RbMnS2 in I-4m2 / PET-OMat-S (machine-learned potential) (remark: not the ground state) / E_f: -0.78 eV/atom
rhombohedral ordered In₀.₅Al₀.₅O in No. 166 / r2SCAN / E_f: -2.39 eV/atom
trigonal cerium cadmium nitride (CeCdN₂) in No. 156 / HSE06 / E_f: -0.61 eV/atom
trigonal PdAgSn₂ intermetallic in No. 164 / r2SCAN / E_f: -0.21 eV/atom
tetragonal vanadium iron silicide (V₅FeSi₂) in No. 115 / r2SCAN / E_f: -0.49 eV/atom
hexagonal hafnium sulfide (Hf₂S) in No. 194 / HSE06 / E_f: -1.17 eV/atom
Mg2Ga2Al in P4/mbm / r2SCAN / E_f: -0.10 eV/atom
monoclinic AuAsO₄ in No. 15 / r2SCAN / E_f: -0.81 eV/atom
tetragonal Eu₂Sr₂Sb₂O in No. 139 / r2SCAN+rVV10 / E_f: -1.87 eV/atom
monoclinic Mo₃VS₇Se in No. 8 / optB88-vdW (remark: doubtful: it includes the strain energy of another functional's geometry) / E_f: -1.05 eV/atom
trigonal scandium aluminum silicide (ScAl₂Si₂) in No. 164 / HSE06 (remark: doubtful: it includes the strain energy of another functional's geometry) / E_f: -0.33 eV/atom
Mg3MoO6 in R3 / PBEsol / E_f: -2.53 eV/atom
orthorhombic GaOF in No. 70 / r2SCAN / E_f: -2.36 eV/atom
trigonal ZrSi₂N₄ in No. 164 / r2SCAN / E_f: -1.20 eV/atom
orthorhombic ordered VS₀.₅Se₁.₅ in No. 31 / rev-vdW-DF2 / E_f: -0.79 eV/atom
rhombohedral gallium molybdenum oxide (Ga₆MoO₁₂) in No. 148 / r2SCAN / E_f: -1.98 eV/atom
rhombohedral Sc₃Cu₂Ga₇ intermetallic in No. 166 / r2SCAN / E_f: -0.45 eV/atom
cubic Ti₃SiC in No. 221 / PBEsol / E_f: -0.67 eV/atom
MoPd3 in Pmmn / r2SCAN / E_f: -0.04 eV/atom
ZrIrPtZn in I-4m2 / r2SCAN / E_f: -0.86 eV/atom
hexagonal magnesium iridium boride (MgIrB) in No. 187 / r2SCAN / E_f: -0.44 eV/atom
tetragonal molybdenum vanadium nitride (MoV₂N) in No. 129 / r2SCAN / E_f: -0.42 eV/atom
monoclinic SnAg₂BaSe₂S₂ in No. 5 / r2SCAN+rVV10 / E_f: -0.89 eV/atom
cubic tantalum palladium nitride (Ta₄Pd₂N) in No. 227 / r2SCAN / E_f: -0.62 eV/atom
trigonal cobalt nickel iridium silicide (CoNiIr₄Si₄) in No. 164, 2 + 2 superlattice / r2SCAN / E_f: -0.59 eV/atom
tetragonal Hf₂Ag intermetallic in No. 139 / r2SCAN / E_f: -0.10 eV/atom
monoclinic thallium copper zirconium fluoride (TlCu₂ZrF₈) in No. 12 / r2SCAN / E_f: -2.61 eV/atom
orthorhombic rubidium neptunium sulfide (Rb₂Np₂S₅) in No. 64 / r2SCAN+rVV10 / E_f: -1.74 eV/atom
wurtzite BN / r2SCAN+rVV10 / E_f: -1.37 eV/atom; vs lab value: formation enthalpy -263.2 kJ/mol (powder, 298.15 K, fluorine bomb calorimetry)
monoclinic Ti₁₂FeCo₃ intermetallic in No. 12 / optPBE-vdW (remark: doubtful: it includes the strain energy of another functional's geometry) / E_f: -0.20 eV/atom
monoclinic AlInAg₂S₂Se₂ in No. 5 / PBEsol / E_f: -0.53 eV/atom
hexagonal Cu₆GeNbS₈ in No. 186 / r2SCAN / E_f: -0.55 eV/atom